Calculated properties

* YInSe2 (Amm2, no. 38): GGA-PBEsol atomic volume 23 Å³/atom
* amorphous Zr84Al16 oxide: r²SCAN (remark: a learned potential made the glass) DC dielectric constant 20.480
* InN (F-43m, no. 216), -1% [110] uniaxial strain: GGA-PBEsol atomic volume 15 Å³/atom [observed: unstrained InN (P63mc): volume 15.39 Å³/atom (diffraction)]
* Ni5Cu (P-6m2, no. 187): r²SCAN net magnetic moment μ 0.0 μB/atom
* AlLaAgIn (F-43m, no. 216): PET-OMAD-S (machine-learned potential) lowest q = 0 optical phonon frequency ν_opt (minus sign if imaginary) 83.03 cm-1
* C9H13NOS2 (P21/m, no. 11): r2SCAN+rVV10 shifted to the HSE06 gap long-wavelength limit of the optical refractive index n∞ 1.79, clamped-ion dielectric permittivity ε(∞) 3.22, index of refraction at 589 nm 1.84, long-wavelength refractive-index anisotropy 0.314, birefringence (λ = 589 nm) 0.373, Abbe coefficient 20
* CoCrO4(110) (Cmcm, no. 63), film 8.9 angstroms in thickness: r2SCAN+rVV10 largest single-site spin moment (m_max) 2.682 μ_B
* La4PTe3 (I4/mmm): r2SCAN+rVV10 shear modulus 31.5 GPa, elastic modulus (E) 81.0 GPa, lateral contraction ratio ν 0.29, crystal density 6.23 g/cc, bulk modulus of elasticity 63.1 GPa, universal anisotropy index A^U 2.8
* CdInI3 (C2/m, no. 12): r2SCAN+rVV10 per-atom electron population of the occupied Cd(4d) states 10, normalized first moment of the occupied Cd 4d projected density of states about the VBM -8.36 eV, per-atom electron population of the occupied In(5s) states 2.0, normalized first moment of the occupied In 5s projected density of states about the VBM -2.65 eV, per-atom electron population of the occupied In(5p) states 1.0, per-atom electron population of the occupied I(5p) states 5.4
* CoSi on Ge(110): r2SCAN with HSE06 band edges Ec − EF at the interface 0.655 eV, EF − Ev at the interface -0.00257 eV
* YCuW2O8 (P-1, no. 2), N replacing O (N_O), Wyckoff site 2i, x = 0.46, y = 0.3, z = 0.52: r2SCAN with HSE06 band edges (remark: further charges may be stable) emission linewidth at room temperature for electron capture by the 0 charge state 0.42 eV
* La3RhTe2 (I4/mmm): r2SCAN+rVV10 EFG tensor eigenvalue Vzz for Rh 25.4 ×10²¹ V/m², rhodium electric field gradient (EFG) asymmetry parameter 0.00, EFG tensor eigenvalue Vzz for Te -3.15 ×10²¹ V/m², tellurium electric field gradient (EFG) asymmetry parameter 0.00
* Ba3Te2Se (Immm, no. 71): r2SCAN + spin-orbit coupling intrinsic S at T = 900 K (DOS scattering model) -481 μV/K
* NiAs-type IrSb: MACE-MPA-0 (machine-learned potential) lowest q = 0 optical phonon frequency ν_opt (minus sign if imaginary) 79.59 cm-1
* RbAgC2 (P4/mmm, no. 123): PBE0 lowest q = 0 optical phonon frequency ν_opt (minus sign if imaginary) 44.60 cm-1
* LaScNpO6 (P-31c): r2SCAN+U per-atom electron population of the occupied Np(6d) states 1.6, normalized first moment of the occupied Np 6d projected density of states about the VBM -3.29 eV, per-atom electron population of the occupied Np(5f) states 3.5, normalized first moment of the occupied Np 5f projected density of states about the VBM -1.42 eV, per-atom electron population of the occupied O(2p) states 4.7, normalized first moment of the occupied O 2p projected density of states about the VBM -2.11 eV
* CoSnF4 (P-1, no. 2): r2SCAN+U hole effective mass at 21° from [1−10] 1.4 mₑ, hole effective mass at 22° from [101] 3.0 mₑ, m* of holes at 19° from the normal to (001) 11 mₑ
* HgZnBe2Te4 (I-4, no. 82): HSE06 with spin-orbit coupling where it matters, over all directions me* 0.41 mₑ
* Fe2Au6Cu (C2/m): GGA-PBEsol unit-cell parameter a 8.564 Å, lattice constant b 4.012 Å, unit cell dimension c 8.342 Å, crystal density 16.27 g/cc, mean NN distance 2.679 Å, ∠(a, c) of the conventional cell 104.8 degrees
* Ti2Mn2Ir2GaGe (P-4m2, no. 115): r2SCAN + spin-orbit coupling Ir orbital moment for magnetization along the c axis 0.007 μ_B
* Ni2InP (Pmmn, no. 59): r²SCAN average partial charge on nickel by Bader partitioning -0.06 e, average partial charge on indium by Bader partitioning 0.48 e, average partial charge on phosphorus by Bader partitioning -0.37 e
* Ba2CuZn3Ge4 (P-4m2): r²SCAN per-atom electron population of the occupied Ba(5p) states 6.0, mean energy of the filled barium 5p states measured from the Fermi level -13.33 eV, per-atom electron population of the occupied Cu(3d) states 9.8, mean energy of the filled copper 3d states measured from the Fermi level -2.82 eV, per-atom electron population of the occupied Zn(3d) states 10, mean energy of the filled zinc 3d states measured from the Fermi level -7.47 eV
* CaNiRuB2 (I-4m2, no. 119): r²SCAN formation energy per atom -0.5 eV per atom
* La6PtS5 (C2/m, no. 12): r2SCAN+rVV10 mean Bader basin volume V_Bader of La 22.4 Å3, mean Bader basin volume V_Bader of Pt 34.4 Å3, mean Bader basin volume V_Bader of S 28.1 Å3
* Pb3Hf2ZrO9 (P3m1): LDA (remark: doubtful: it includes the strain energy of another functional's geometry) formation energy per atom -2.9 eV per atom
* Sc3Al5O12 (Ia-3d, no. 230): r²SCAN degree of cancellation of the positive thermal expansivity contribution by negative-γ phonon modes at room temperature (r2SCAN meta-GGA) 0.00 %, mean linear thermal expansion coefficient at room temperature within the full quasi-harmonic approximation (r2SCAN) 8.7 ×10⁻⁶ K⁻¹
* TiCrMn (Amm2, no. 38): r²SCAN crystal density 6.27 g/cc, energy relative to competing phases 72 meV per atom, cohesive energy 3.81 eV per atom, density of states at the Fermi energy 0.71 per eV per atom
* NiGe (P4/nmm, no. 129), biaxially strained by -4.5% in the (110) plane: HISS (remark: without LO-TO splitting) highest phonon wavenumber at q = 0 (without LO–TO splitting) 368 cm-1
* Ag2Ti2P2S11 (Pnma, no. 62): r2SCAN+rVV10 mh* (∥ b) 0.49 mₑ, hole effective mass along [100] 5.3 mₑ, effective hole mass along the crystallographic c axis 9.7 mₑ
* InTiSnCl6 (C2): HSE calculated band gap 2.4 eV
* chalcopyrite BeGeAs2, As self-interstitial (As_i), Δμ at the growth limit of lowest defect ΔHf: r2SCAN with HSE06 band edges energy of formation for net charge +3 with the electron chemical potential at the VBM 4.15 eV, energy of formation for net charge +2 with the electron chemical potential at the VBM 3.77 eV, energy of formation for net charge +1 with the electron chemical potential at the VBM 3.50 eV, energy of formation for net charge 0 with the electron chemical potential at the VBM 3.86 eV, energy of formation for net charge -1 with the electron chemical potential at the VBM 4.52 eV
* S(102) (Pnnm, no. 58): r2SCAN+rVV10 E_surf 0.1 J m-2